Calculated properties

With PET-OMAD-S (machine-learned potential), we obtain for chalcopyrite CuTlSe2 a cell volume per atom of 25 Å^3/atom. In the lab, it shows a volume of 24.81 Å³/atom (diffraction).

With PBE, we obtain for gold (at a pressure of 3 GPa) a cell volume per atom of 18 Å^3/atom. When Au (Fm-3m) at ambient pressure is measured, the volume is 16.96 Å³/atom (diffraction).

With r2SCAN, we obtain for BaBe2Sb2 (P-3m1) a cell volume per atom of 26 Å^3/atom.

Calculations on LiSc2SbO6 (Pmn21) with r2SCAN yield a cell volume per atom of 12 Å^3/atom.

With PBEsol, we obtain for CuZnSTe (R3m) a cell volume per atom of 21 Å^3/atom.

Calculations on HfTi2ZnB4 (Pmmm) with r2SCAN yield a cell volume per atom of 11 Å^3/atom.

With r2SCAN+rVV10, we obtain for MnMoTeO6 (P21212) a cell volume per atom of 13 Å^3/atom.

Calculations on PbRuO3 (Imma) with r2SCAN yield a cell volume per atom of 12 Å^3/atom.

Calculations on magnesium metaphosphate (C222) with HSE06 yield a cell volume per atom of 14 Å^3/atom.

With r2SCAN+rVV10, we obtain for NaMgN (P-6m2) a cell volume per atom of 15 Å^3/atom.

With r2SCAN+rVV10, we obtain for TlBi2O4Br (P4/nbm) a cell volume per atom of 17 Å^3/atom.

With r2SCAN, we obtain for CuAl4As3Se2 (I-4m2) a cell volume per atom of 22 Å^3/atom.

With PBE, we obtain for ordered SnS0.2Se0.2Te0.6 (I4mm) ((110) biaxial strain, ε = +3%) a cell volume per atom of 33 Å^3/atom.

Calculations on AsNS2F6 (C2/m) with optB86b-vdW yield a cell volume per atom of 16 Å^3/atom.

With PET-OMat-S (machine-learned potential), we obtain for YCd2 (P6/mmm) a cell volume per atom of 25 Å^3/atom. In the lab, YCd2 (P-3m1) shows a volume of 24.09 Å³/atom (diffraction).

With r2SCAN, we obtain for lonsdaleite-type tin a cell volume per atom of 35 Å^3/atom. When Sn (I41/amd) is measured, the volume is 27.06 Å³/atom (298 K, diffraction).

With r2SCAN, we obtain for AuGaTe (R3m) a cell volume per atom of 31 Å^3/atom.

With PBEsol, we obtain for CsAu3Te2 (P-3m1) a cell volume per atom of 33 Å^3/atom.

Calculations on Rb4UO5 (I4) with r2SCAN yield a cell volume per atom of 21 Å^3/atom.

Calculations on SrInGaTe4 (I222) with HSE06 yield a cell volume per atom of 35 Å^3/atom.

With r2SCAN+U, we obtain for Rb2CdFeF6 (Immm) a cell volume per atom of 16 Å^3/atom.

Calculations on CdCo2Ge (Fm-3m) with PET-OMat-S (machine-learned potential) yield a cell volume per atom of 14 Å^3/atom.

Calculations on CuAu-ordered Ga0.5Al0.5N (P-4m2) ((001) biaxial strain, ε = +1%) with PET-MAD-S 1.6 (machine-learned potential) yield a cell volume per atom of 11 Å^3/atom.

Calculations on KHgCd (Pmna) with r2SCAN yield a cell volume per atom of 31 Å^3/atom.

With r2SCAN, we obtain for lithium (Fm-3m) a cell volume per atom of 21 Å^3/atom. In experiments on it, the volume is 21.35 Å³/atom (diffraction).

Calculations on CsKSnCl6 (F-43m) (-2.4% uniaxial strain parallel to [001]) with rev-vdW-DF2 yield a cell volume per atom of 29 Å^3/atom.

Calculations on Ti2AlN MAX phase with WC yield a cell volume per atom of 13 Å^3/atom.

With r2SCAN+rVV10, we obtain for GdIBr2 (C2/m) a cell volume per atom of 38 Å^3/atom.

Calculations on CePtSi (I41md) with PBE yield a cell volume per atom of 21 Å^3/atom.

Calculations on BaPt5 (P6/mmm) with r2SCAN yield a cell volume per atom of 19 Å^3/atom.

Calculations on CdInAlO4 (R3m) with RPBE yield a cell volume per atom of 13 Å^3/atom.

Calculations on rutile germanium dioxide (starting from orthorhombic Pnnm) with revPBE+D3(BJ) yield a cell volume per atom of 10 Å^3/atom. In experiments on it, the volume is 9.23 Å³/atom (diffraction).